{"compound": "NaAgTl2F6", "space_group": "R3", "system": "Cl substituting for F (2-fold site), 1 in 18", "method": "DD-PBE0", "calculated largest Eg near the Fermi energy [eV]": 5.344, "calculated energy of the lowest unoccupied state relative to the highest occupied state [eV]": 5.344}
{"compound": "AsNbO4", "space_group": "P-1", "system": "neutral Nb-on-As antisite, 36-atom cell", "method": "DD-r2SCANH", "calculated largest Eg near the Fermi energy [eV]": 2.217, "calculated energy of the lowest unoccupied state relative to the highest occupied state [eV]": 1.373, "net μ_spin per cell [μ_B]": 2, "max. atomic spin moment ms [μ_B]": 0.673}
{"compound": "rhombohedral KIO3", "space_group": "R3", "system": "sulfur-on-oxygen substitution (site 2 of 4), substitution level 1/24", "method": "DFT-HSE06", "calculated largest Eg near the Fermi energy [eV]": 3.748, "calculated energy of the lowest unoccupied state relative to the highest occupied state [eV]": 3.748, "measured": "undoped KIO3 (P1): optical gap = 4.02 eV (single crystal, 298 K, optical absorption edge)"}
{"compound": "tetragonal Ni2GeO4", "space_group": "I4_1/amd", "system": "silicon-on-germanium substitution, substitution level 1/4", "method": "SOGGA", "calculated largest Eg near the Fermi energy [eV]": 0.567, "calculated energy of the lowest unoccupied state relative to the highest occupied state [eV]": 0.567}
{"compound": "wolframite InTaO4", "system": "cobalt-on-tantalum substitution, substitution level 1/4", "method": "vdW-DF2", "remark": "doubtful", "calculated largest Eg near the Fermi energy [eV]": 1.044}
{"compound": "Rb2Ag4S3", "space_group": "C2/m", "system": "Pb substituting for Ag (8-fold site), 6.25% Pb", "method": "r2SCAN+rVV10", "calculated largest Eg near the Fermi energy [eV]": 0.570, "calculated energy of the lowest unoccupied state relative to the highest occupied state [eV]": 0.000}
{"compound": "monoclinic InGa2P3", "space_group": "Pm", "method": "B3LYP", "calculated largest Eg near the Fermi energy [eV]": 2.203, "calculated energy of the lowest unoccupied state relative to the highest occupied state [eV]": 2.203}
{"compound": "1T-SnSe2", "system": "beryllium-on-tin substitution, substitution level 1/9", "method": "r2SCAN+rVV10", "calculated largest Eg near the Fermi energy [eV]": 0.466, "calculated energy of the lowest unoccupied state relative to the highest occupied state [eV]": 0.000, "measured": "undoped SnSe2 (1T layered hexagonal (trigonal), P-3m1): band gap = 1.0 eV (optical absorption)"}
{"compound": "monoclinic Ga5P4Sb", "space_group": "Cm", "system": "neutral antisite antimony on the phosphorus sublattice (site 4 of 4), 30-atom simulation cell", "method": "ωB97X", "calculated largest Eg near the Fermi energy [eV]": 5.035, "calculated energy of the lowest unoccupied state relative to the highest occupied state [eV]": 5.035}
{"compound": "monoclinic CaTiGeO5", "space_group": "C2/c", "system": "gallium-on-germanium substitution, substitution level 1/4", "method": "DFT-PBEsol", "calculated largest Eg near the Fermi energy [eV]": 2.772, "calculated energy of the lowest unoccupied state relative to the highest occupied state [eV]": 0.000}
{"compound": "monoclinic TiGe3O8", "space_group": "P2/m", "system": "neutral missing germanium atom (site 1 of 2), 48-atom simulation cell", "method": "DFT (LDA)", "remark": "doubtful: the moment doesn't fit the electron count, so bands are partly filled on this k-mesh", "calculated largest Eg near the Fermi energy [eV]": 1.590, "calculated energy of the lowest unoccupied state relative to the highest occupied state [eV]": 0.000}
{"compound": "CuAlTe2", "space_group": "I-42d", "system": "Ag substituting for Cu, 1 in 8", "method": "DD-RSH-CAM", "calculated largest Eg near the Fermi energy [eV]": 2.266, "calculated energy of the lowest unoccupied state relative to the highest occupied state [eV]": 2.266, "measured": "undoped CuAlTe2 (I-42d): band gap = 2.06 eV"}
{"compound": "tetragonal Ba2AgCuTe2F2", "space_group": "P-4m2", "method": "DFT-HSE06", "calculated largest Eg near the Fermi energy [eV]": 2.387, "calculated energy of the lowest unoccupied state relative to the highest occupied state [eV]": 2.387}
{"compound": "rhombohedral KLi6BiO6", "space_group": "R-3m", "method": "DFT (LDA)", "calculated largest Eg near the Fermi energy [eV]": 2.561, "calculated energy of the lowest unoccupied state relative to the highest occupied state [eV]": 1.757}
{"compound": "triclinic Sr2B2S5", "space_group": "P1", "method": "DFT-HSE06", "calculated largest Eg near the Fermi energy [eV]": 3.726, "calculated energy of the lowest unoccupied state relative to the highest occupied state [eV]": 3.726}
{"compound": "tetragonal Al7P2As5", "space_group": "I-4m2", "system": "neutral missing aluminum atom (site 1 of 4), 70-atom simulation cell", "method": "DFT-HSE06", "calculated largest Eg near the Fermi energy [eV]": 0.977, "calculated energy of the lowest unoccupied state relative to the highest occupied state [eV]": 0.754, "net μ_spin per cell [μ_B]": 3, "max. atomic spin moment ms [μ_B]": 0.332}